{"compound": "KAgHF6", "space_group": "P1", "method": "r2SCAN meta-GGA", "electron density of states mass [m_e]": 21, "effective density of conduction states at 300 K [per cm³]": 2.4e+21, "distance to the next conduction band of its spin [eV]": 0.72, "hole density of states mass [m_e]": 21, "effective density of valence states at 300 K [per cm³]": 2.5e+21, "distance to the next valence band of its spin [eV]": 0.13}
{"compound": "SiO2", "space_group": "P21/c, no. 14", "system": "(100)-plane biaxial strain: -1.5%", "lab value": "unstrained SiO2 (P42/mnm): highest zone-centre phonon 966.2 cm⁻¹ (Raman)", "method": "DFT (PBEsol)", "remark": "without LO-TO splitting", "highest zone-center phonon frequency [cm-1]": 1241}
{"compound": "SrCd3O4", "space_group": "P2/c, no. 13", "method": "HSE06 hybrid DFT", "formation energy [eV/atom]": -1.47}
{"compound": "amorphous LaAlO3", "system": "interstitial C atom (C_i), averaged over sites, EF = E_VBM, μC = E(graphite) per atom", "method": "r2SCAN meta-GGA", "remark": "the same calculation in HSE06 failed its lab check; a learned potential made the glass", "formation energy (charge +4) [eV]": -4.61, "formation energy (charge +3) [eV]": -2.21, "formation energy (charge +2) [eV]": -1.18, "formation energy (charge +1) [eV]": 1.53, "formation energy (charge 0) [eV]": 4.37, "formation energy (charge -1) [eV]": 7.01}
{"compound": "Mg8Ni2In", "space_group": "C2/m, no. 12", "method": "r2SCAN meta-GGA", "reflectance (450 nm) [%]": 76, "reflectance (550 nm) [%]": 74, "reflectance (633 nm) [%]": 75, "reflectance (650 nm) [%]": 75}
{"compound": "MnTe2", "space_group": "R-3m, no. 166", "method": "r2SCAN+rVV10", "mean interband ε2 from 800 to 2500 nm": 19}
{"compound": "La2Fe2O3S2", "space_group": "I4/mmm, no. 139", "method": "r2SCAN meta-GGA", "rms displacement along one axis at 298 K (La) [Å]": 0.075, "rms displacement along one axis at 298 K (Fe) [Å]": 0.099, "rms displacement along one axis at 298 K (O) [Å]": 0.098, "rms displacement along one axis at 298 K (S) [Å]": 0.093}
{"compound": "ScHfCo4", "space_group": "F-43m, no. 216", "method": "SCAN+rVV10", "density of states within about 0.2 eV of the Fermi level [states/eV per atom]": 1.037}
{"compound": "Ca13Nb3Si8O36", "space_group": "P1, no. 1", "method": "r2SCAN meta-GGA", "nearest neighbours (Si–O) [Å]": 1.59, "nearest neighbours (Nb–O) [Å]": 1.86, "nearest neighbours (Ca–O) [Å]": 2.19}
{"compound": "MnSnNi6", "space_group": "P4/mmm, no. 123", "method": "MACE-MPA-0 (machine-learned potential)", "volume [Å³/atom]": 12.1}
{"compound": "Ba3ZnPtO6", "space_group": "R-3c, no. 167", "system": "hole carriers", "method": "HSE06 with spin–orbit coupling", "Seebeck coefficient at 600 K (doping 1e+18 per cm³) [μV/K]": 754, "Seebeck coefficient at 600 K (doping 1e+19 per cm³) [μV/K]": 555, "Seebeck coefficient at 600 K (doping 1e+20 per cm³) [μV/K]": 356, "Seebeck coefficient at 600 K (doping 1e+21 per cm³) [μV/K]": 150}
{"compound": "B5PAs3Sb", "space_group": "R3m, no. 160", "method": "MS-PBEl", "hole mass (harmonic mean over directions) [m_e]": 0.302}
{"compound": "AgAu4Zn3", "space_group": "I4/mmm", "method": "r2SCAN meta-GGA", "mean Bader charge (Ag) [e]": 0.15, "mean Bader charge (Au) [e]": -0.50, "mean Bader charge (Zn) [e]": 0.61}
{"compound": "Mo2Rh3Pt3", "space_group": "Pm, no. 6", "method": "r2SCAN meta-GGA", "formation energy [eV/atom]": -0.26}
{"compound": "MgNb4O10", "space_group": "P1, no. 1", "method": "HSE06 with spin–orbit coupling", "undoped conductivity over relaxation time (best conducting, 600 K) [×10¹⁸ per Ω m s]": 0.00012, "undoped conductivity over relaxation time (best conducting, 900 K) [×10¹⁸ per Ω m s]": 0.010, "undoped conductivity over relaxation time (second, 600 K) [×10¹⁸ per Ω m s]": 0.00010, "undoped conductivity over relaxation time (second, 900 K) [×10¹⁸ per Ω m s]": 0.010, "undoped conductivity over relaxation time (third, 600 K) [×10¹⁸ per Ω m s]": 1.3e-05, "undoped conductivity over relaxation time (third, 900 K) [×10¹⁸ per Ω m s]": 0.0011}
{"compound": "Nb6Mo5Al", "space_group": "Immm", "method": "r2SCAN meta-GGA", "electrons per atom (filled shells, Nb 4d)": 4.2, "band centre from the Fermi level (filled shells, Nb 4d) [eV]": -2.20, "electrons per atom (filled shells, Mo 4d)": 5.3, "band centre from the Fermi level (filled shells, Mo 4d) [eV]": -2.08, "electrons per atom (filled shells, Al 3p)": 2.2, "band centre from the Fermi level (filled shells, Al 3p) [eV]": -2.81}
{"compound": "Ta4IrC2", "space_group": "Cmcm", "method": "r2SCAN meta-GGA", "colour CIELAB (L*)": 78, "colour CIELAB (a*)": -2, "colour CIELAB (b*)": 4, "colour CIELAB (C*)": 5}
{"compound": "Sr2NiRh4As3", "space_group": "P-4m2", "method": "r2SCAN meta-GGA", "plasma frequency [eV]": 2.83, "rms Fermi velocity [×10⁵ m/s]": 3.27, "resistivity times mean free path [×10⁻¹⁶ Ω m²]": 22.0, "lowest plasma frequency [eV]": 2.38, "highest plasma frequency [eV]": 3.02, "resistivity times mean free path along best axis [×10⁻¹⁶ Ω m²]": 19.3}
{"compound": "Sr2CaF6", "space_group": "Immm, no. 71", "system": "for T = 300 K", "method": "r2SCAN meta-GGA", "cubic forces at classical thermal displacements percent of harmonic": 21, "four phonon percent of heat carrying phonons scattering": 8, "tunnelling percent of conductivity": 8}
{"compound": "Mn2FeIr2CoAl2", "space_group": "P-4m2, no. 115", "method": "DFT-LDA", "remark": "doubtful: it includes the strain energy of another functional's geometry", "formation energy [eV/atom]": -0.30}
{"compound": "ZnInGaO4", "space_group": "R3m, no. 160", "system": "Li substituting for Zn (Li_Zn), at the chemical potential limit most favorable to the defect", "method": "r2SCAN with HSE06 band edges", "formation energy with Fermi level at valence band top (charge 0) [eV]": 2.13, "formation energy with Fermi level at valence band top (charge -1) [eV]": 2.94}
{"compound": "C3H5NO2SZn", "space_group": "P212121", "method": "r2SCAN+rVV10 and r2SCAN", "mean longitudinal polar phonon [meV]": 28}
{"compound": "Au5Sb", "space_group": "P4/mmm, no. 123", "method": "r2SCAN meta-GGA", "permittivity at 633 nm (ε1)": -15, "permittivity at 633 nm (ε2)": 23}
{"compound": "VW3Mo2", "space_group": "Cmmm, no. 65", "method": "r2SCAN meta-GGA", "remark": "metallic, and in good metals electrons carry most of the heat", "bulk over shear modulus": 2.15, "longitudinal sound speed [km/s]": 5.67, "transverse sound speed [km/s]": 3.04, "mean sound speed [km/s]": 3.39, "Debye temperature [K]": 406, "minimum lattice thermal conductivity [W/(m K)]": 1.1}